Calculated properties

| Compound | experiment | Theory | Mean atomic volume [Å3/atom] |
|---|---|---|---|
| spinel Ni3S4 | volume = 16.05 Å³/atom (diffraction) | r2SCAN+rVV10 | 14.7 |